AuPdCs2O4 [Amm2, #38] by DFT (r2SCAN) => mean electron mass 3.90 m_e
Mo2La5O12 [P1, #1], at 600 K by r2SCAN+U => median free path (heat carriers) 20 nm, median speed (heat carriers) 2.8 km/s, median lifetime (heat carriers) 5.9 ps
Nb2Ir3Ru3 [P-3m1], 2 + 2 superlattice by MVS => density of states within about 0.4 eV of the Fermi level 0.912 states/eV per atom
NpLi2Na3O6 [C2/m, #12] by r2SCAN shifted to the HSE06 gap => refractive index at long wavelengths 1.93, electronic permittivity 3.72, refractive index at 589 nm 1.99, birefringence at long wavelengths 0.046, birefringence at 589 nm 0.056, Abbe number 19
UY3Na4Te8 [R-3m, #166] by r2SCAN+rVV10 => electron density of states mass 1.0 m_e, effective density of conduction states at 300 K 2.7e+19 per cm³, distance to the next conduction band of its spin 0.00 eV, hole mass 41 m_e, hole density of states mass 15 m_e, effective density of valence states at 300 K 1.5e+21 per cm³
Sr5As4 [Cmce, #64] by r2SCAN + SOC (remark: The undoped crystal's own electrons and holes change the coefficient by 10 μV/K or more up to 10¹⁸ per cm³ at 600 K and up to 10¹⁹ at 900 K, and the second set's often at heavier doping and lower temperature too. Those values hang on the gap, and on giving electrons and holes the same relaxation time. r2SCAN usually makes a gap too narrow. HSE06 gives these bands a gap of 1.03 eV) => undoped Seebeck coefficient (600 K) 18 μV/K, undoped Seebeck coefficient (900 K) -16 μV/K
Cr7Cs6Te10 [Amm2, #38], (140) facet by DFT (r2SCAN) => surface energy 0.2 J/m2
Sn3Zr2Sc4C3 [C2/c, #15], Mössbauer hyperfine parameters of 119Sn by DFT (r2SCAN) => mean isomer shift against CaSnO3 or SnO2 2.18 mm/s
ZrHfSc14 [Amm2, #38] by DFT (r2SCAN) => states at Fermi level with spin-orbit coupling 0.87 per eV per atom, cohesive energy with spin-orbit coupling 4.23 eV/atom
Zn2Sr2Sb2O [P63/mmc, #194] by HSE06 + SOC => undoped conductivity over relaxation time (a, 600 K) 0.00090 ×10¹⁸ per Ω m s, undoped conductivity over relaxation time (a, 900 K) 0.033 ×10¹⁸ per Ω m s
tin(100)/BaO-terminated barium titanate (001) by r2SCAN+rVV10 (remark: the interface didn't stay intact; this method failed a lab check: a work of adhesion's change between two substrates) => work of separation 0.61 J/m², work of adhesion (at most twice the metal's surface energy) 0.61 J/m², contact angle 88 degrees
La3AlO6 [Cmc21], Fe on Al's site, in the growth that favours it most by r2SCAN with HSE06 band edges (remark: further charges may be stable; Its formation energy is below zero at every Fermi level, so either the crystal takes up this defect in bulk, or a competing phase that would limit it isn't listed) => formation energy with Fermi level at valence band top (charge -3) 14.21 eV
Tm3B5O12 [Pmna, #53] by DFT (r2SCAN) => electron density of states mass 1.3 m_e, effective density of conduction states at 300 K 3.5e+19 per cm³, distance to the next conduction band 0.10 eV, hole mass 5.6 m_e, hole density of states mass 7.3 m_e, effective density of valence states at 300 K 5e+20 per cm³
IrSnCaO6 [P-31c, #163] by DFT (r2SCAN) (remark: without LO-TO splitting) => top optical phonon 704 cm-1
Pa3CeK4N8 [R-3m, #166] by DFT (r2SCAN) => site moments (Ce) 0.06 μB
P63mc CdS(10-10) on P-6m2 InSe(0001) by r2SCAN+rVV10 => work of separation 0.32 J/m², shortest distance across 3.07 Å, interface dipole 0.65 eV
La6NbO12 [R-3] by DFT (r2SCAN) => quadrupole coupling size (Nb) 65.7 MHz, highest NQR line (Nb) 11.0 MHz
PbPd2Sr2 [C2/c, #15] by DFT (r2SCAN) => volume 26 Å³/atom
Cu2Rh4B3 [Amm2, #38] by DFT (r2SCAN) (remark: metallic, and in good metals electrons carry most of the heat) => bulk over shear modulus 2.56, longitudinal sound speed 6.14 km/s, transverse sound speed 3.11 km/s, mean sound speed 3.49 km/s, Debye temperature 467 K, minimum lattice thermal conductivity 1.4 W/(m K)
NiGeB2O6 [R-3, #148] by r2SCAN+U => rms displacement along one axis at 0 K (Ni) 0.038 Å, rms displacement along one axis at 0 K (Ge) 0.032 Å, rms displacement along one axis at 0 K (B) 0.049 Å, rms displacement along one axis at 0 K (O) 0.049 Å
NbAgO3 [C2/m, #12] by hybrid DFT (HSE06) => computed smallest direct gap 3.605 eV, median energy of the optical transitions 8.280 eV; vs experiment: NbAgO3 (Pbcm): band gap = 2.8 eV (polycrystal, UV-vis absorption)
Al9Mo3Ti4 [P4/mmm, #123] by r2SCAN-L => density of states within about 0.4 eV of the Fermi level 0.642 states/eV per atom
CaK2P2O6 [C2/m, #12] by DFT (r2SCAN) => volume 15 Å³/atom
InCu2Ba [R-3m, #166], Sn(In), 1 in 8 by r2SCAN+SOC (remark: doubtful: it includes the strain energy of another functional's geometry) => substitution energy -0.4 eV